Compound	Symmetry	Case	Functional	Remark	Formation energy [eV atom⁻¹]	lab value
Al6P5As	#156	-	DFT-LDA	doubtful: it includes the strain energy of another functional's geometry	-0.6	-
NaCePdSe3	#11	-	r2SCAN+rVV10	-	-1.3	-
mcconnellite (cuprous chromite)	-	-	vdW-DF2	-	-1.8	formation enthalpy -670.8 kJ/mol (delafossite 3R, powder, 298 K, third-law analysis of literature emf data with measured heat capacity)
C4H7AsO2S2	#43	-	r2SCAN+rVV10	-	-0.3	-
C6H4BrClO	#14	-	r2SCAN+rVV10	-	-0.2	-
Mg3Cu5	Cmmm	-	r2SCAN meta-GGA	-	0.0	-
Cs2AgVS4	Fddd	-	MS2	-	-1.1	-
ZrTiSnC	P63mc	-	r2SCAN meta-GGA	-	-0.8	-
CaCoMnGe2	#119	-	DFT-LDA	-	-0.4	-
Mn3Ti3S8	#166	-	r2SCAN meta-GGA	-	-1.4	-
AgRhS2	#156	-	SOGGA	-	-0.3	-
Cr3Mo3Ge2	R-3	2 + 2 superlattice	r2SCAN meta-GGA	-	0.0	-
Y2TeO6	#14	-	r2SCAN meta-GGA	-	-2.7	-
RbPdTl	#11	-	r2SCAN meta-GGA	-	-0.2	-
PbGe2Si5	#121	-	vdW-DF-C09	-	0.2	-
WMo2SnSe8	#156	-	HSE06+D3(BJ)	-	-0.5	-
RbLiRe2O8	#12	-	r2SCAN meta-GGA	-	-2.0	-
NiIr8	I4/mmm	-	r2SCAN meta-GGA	-	0.0	-
Nb2RuCo3	#194	-	DFT (PBEsol)	-	-0.2	-
Tl3Pr2AcS6	#12	-	r2SCAN+rVV10	-	-1.7	-
ZrWB4	Immm	-	PET-OMat-S (machine-learned potential)	-	-0.5	-
RbTi2Cl6	C2/m	-	r2SCAN+U+rVV10	-	-2.0	-
YFe3Ga2	#191	-	r2SCAN meta-GGA	-	-0.3	-
calcium hexafluoroplatinate	#148	-	r2SCAN meta-GGA	-	-2.6	-